With r2SCAN meta-GGA, we obtain for La₂Mg₃ in P4/mmm a net magnetization of 0.00 μ_B/atom.
With r2SCAN meta-GGA, we obtain for Mg₂O₃Zn in P3̄m1 an average phonon frequency of the Mg atoms of 345 cm⁻¹, an average phonon frequency of the Zn atoms of 179 cm⁻¹ and an average phonon frequency of the O atoms of 425 cm⁻¹.
With HSE06 hybrid DFT, we obtain for interstitial Cl at the In₀.₅Al₀.₅P/In₀.₅Ga₀.₅P(001) interface (at a coverage of 1.55 × 10¹⁴ atoms cm⁻²) a dopant energy in bulk In₀.₅Al₀.₅P relative to bulk In₀.₅Ga₀.₅P of -0.14 eV.
With r2SCAN+SOC, we obtain for electrons in SnGeS2 in Pmc21 (remark: The undoped crystal's own electrons and holes change the coefficient by 10 μV/K or more up to 10¹⁸ per cm³ at 900 K, and the second set's often at heavier doping and lower temperature too. Those values hang on the gap, and on giving electrons and holes the same relaxation time. r2SCAN usually makes a gap too narrow. HSE06 gives these bands a gap of 1.28 eV) a thermopower S with 1e+18 carriers/cm³ at room temperature of -466 uV/K, a thermopower S with 1e+19 carriers/cm³ at room temperature of -275 uV/K, a thermopower S with 1e+20 carriers/cm³ at room temperature of -116 uV/K and a thermopower S with 1e+21 carriers/cm³ at room temperature of -45 uV/K.
Calculations on Sr2CoGa2O6 in C2/m with OFR2 yield a net magnetization of 0.27 μ_B/atom.
With r2SCAN+rVV10 with HSE06 band edges, we obtain for interstitial S in CsLiHgS2 in Cmme a number of singly occupied orbitals in the +2 charge state of 0.00, a number of singly occupied orbitals in the +1 charge state of 1, a number of singly occupied orbitals in the 0 charge state of 0.00 and a number of singly occupied orbitals in the -2 charge state of 0.00.
Calculations on conduction electrons in chalcopyrite CuInTe₂ with HSE06+SOC yield a thermopower S with 1e+18 carriers/cm³ at room temperature of -184 uV/K, a thermopower S with 1e+19 carriers/cm³ at room temperature of -61 uV/K and a thermopower S with 1e+20 carriers/cm³ at room temperature of -57 uV/K.
Calculations on P2₁/c LaTaO₄(001)/P4₂/mnm NiF₂(100) with r2SCAN+rVV10 yield a work per unit area to separate the interface into two free surfaces of 1.52 J m⁻², a shortest nearest-neighbor distance across the interface of 1.94 Å and an interface dipole potential step ΔV of -3.10 eV.
Calculations on CuPt3O8 in R-3m with r2SCAN+rVV10 yield a compression modulus of 85 GPa.
With r2SCAN+rVV10, we obtain for the (011) surface of Ga₂Se₄Sr in Cccm a surface energy of 0.37 J m⁻².
Calculations on infinite-layer SrCuO2 in P4/mmm with r2SCAN meta-GGA yield a pressure derivative of the band gap of 0.3 meV/GPa, a calculated hydrostatic deformation potential of the gap (dE_g/dlnV) of -0.04 eV, a calculated V(∂Eg^dir/∂V) of -0.91 eV, a relative change in magnetic moment per unit volumetric strain, (dM/M)/(dV/V) of 0.17 and a bulk modulus −V(∂P/∂V) of 118 GPa.
Calculations on Ag3AuTe2 in P-1 with r2SCAN+rVV10 yield a compression modulus of 34 GPa. In the lab, Ag3AuTe2 (cubic petzite, I4132) shows a bulk modulus of 52 GPa (powder, high-pressure XRD).
Calculations on BaLaN₇Si₄ in P6₃mc with r2SCAN meta-GGA yield a compression modulus of 165 GPa.
Calculations on AsIn₂PSr in P6₃mc (start: r²SCAN, carriers: holes) with G₀W₀@r2SCAN yield a mh* (G0W0, lightest direction) of 0.07 m_e, a maximum directional hole effective mass (G₀W₀) of 0.56 m_e, an assured valence-band density of states effective mass in the G0W0 approximation of 0.27 m_e, a hole complexity factor (G0W0) of 2.0 and an assured Nv*K* for holes from single-shot GW of 2.0.
With r2SCAN+U, we obtain for CrO₉Sr₃Ti₂ in C2/m a modulus of rigidity (G) of 121 GPa, a modulus of elasticity of 299 GPa, a Poisson coefficient of 0.23, a crystal density of 5.25 g/cm3, a bulk modulus −V(∂P/∂V) of 188 GPa and an elastic anisotropy index Aᵁ of 0.00.
Calculations on GeNaO₅Ta in C2/c with r2SCAN meta-GGA yield a modulus of rigidity (G) of 53 GPa and a modulus of elasticity of 133 GPa.
With r2SCAN+rVV10, we obtain for CaLa₂Te₄ in P2/m a Ca RMS displacement per axis at 0 K of 0.055 Å, a La RMS displacement per axis at 0 K of 0.039 Å and a Te RMS displacement per axis at 0 K of 0.041 Å.
With r2SCAN meta-GGA, we obtain for NiCuSb2 in P-3m1 a modulus of rigidity (G) of 43.1 GPa, a modulus of elasticity of 113 GPa, a Poisson coefficient of 0.31, a crystal density of 8.31 g/cm3, a bulk modulus −V(∂P/∂V) of 102 GPa and an elastic anisotropy index Aᵁ of 0.11.
Calculations on AuGa₅ in C2/m with r2SCAN meta-GGA yield a Ga–Ga nearest-neighbor distance of 2.58 Å and a nearest-neighbour Au–Ga distance of 2.64 Å.
With r2SCAN meta-GGA, we obtain for Ag₈In₃Sr₃ in C2/m a ħω_p of 3.98 eV, a Fermi velocity vF (rms) of 5.90 ×10⁵ m/s, a ρ0λ product of 19.8 ×10⁻¹⁶ Ω m², an ωp,min of 3.50 eV, a maximum plasma frequency of 4.30 eV and a ρ0λ along the best axis of 16.3 ×10⁻¹⁶ Ω m².
With r2SCAN meta-GGA, we obtain for F₉K₃Li₂Nb in P3̄m1 a saturation magnetization of 0.057 T.
Calculations on a neutral Al antisite on the Zr site in AlNZr₂ in R3̄m (52-atom cell, μi = μi(pure element)) with DFT (PBEsol) yield a defect formation energy of 2.01 eV.
With HSE06+SOC, we obtain for CInZr₂ MAX phase in P6₃/mmc an undoped a-axis Seebeck coefficient at room temperature of 0 uV/K, an undoped a-axis Seebeck coefficient at 600 K of 3 uV/K, an intrinsic Seebeck coefficient along the c axis at 600 K of -13 uV/K and an intrinsic Seebeck coefficient along the c axis at 900 K of -12 uV/K.
Calculations on LuSH in P63/mmc with HSE06 hybrid DFT yield a mean atomic volume of 14.2 Å³/atom.
With r2SCAN+rVV10 with HSE06 band edges, we obtain for a vacancy on the Cu sublattice in CuTe₂Y in P3m1 (under the most favorable growth conditions for the defect) a formation energy (charge 0, Fermi level at VBM) of 0.18 eV and a formation energy (charge -1, Fermi level at VBM) of 0.20 eV.
Calculations on Au2InTe3 in Cc with r2SCAN+rVV10 yield a vibrational free energy at 50 K of 15 meV per atom, a vibrational free energy at 100 K of 6 meV per atom, a vibrational free energy at 200 K of -28 meV per atom, a vibrational free energy at 298 K of -74 meV per atom, a vibrational free energy at 600 K of -259 meV per atom and a vibrational free energy at 1000 K of -564 meV per atom.
Calculations on Ga₂Li₄Zn in R3m with r2SCAN meta-GGA yield a formation energy from the elements of -0.31 eV/atom.
With r2SCAN meta-GGA, we obtain for Mg2FeRuP2 in Ibam a ħω_p of 2.24 eV, a Fermi velocity vF (rms) of 2.40 ×10⁵ m/s, a ρ0λ product of 26.0 ×10⁻¹⁶ Ω m², an ωp,min of 1.29 eV, a maximum plasma frequency of 2.79 eV and a ρ0λ along the best axis of 18.1 ×10⁻¹⁶ Ω m².
Calculations on NaInSn2 in P212121 with r2SCAN meta-GGA yield a crystal density of 5.20 g/cm3, a ΔE vs. competing phases of 3 meV per atom and an E_coh of 2.69 eV/atom.
With r2SCAN+rVV10, we obtain for P6/mmm BaAg₅(101̄0)/R3̄m CuAlO₂(011̄2) a shortest nearest-neighbor distance across the interface of 2.55 Å and an interface dipole potential step ΔV of -0.61 eV.
Calculations on SrSnOTe in Pnma (at 300 K) with r2SCAN+rVV10 yield a phonon frequency at which cumulative κ_lat reaches 50% of the total of 30 cm⁻¹ and a phonon frequency at which cumulative κ_lat reaches 90% of the total of 120 cm⁻¹.
Calculations on CuNi₄Pt₃ in I4/mmm with rMS-RPBEl yield a D(E) averaged from about 0.2 eV below to about 0.2 eV above EF of 1.179 states/eV per atom, a spin polarization around the Fermi energy of -64.56 % and a highest spin moment of any atom of 0.779 μB.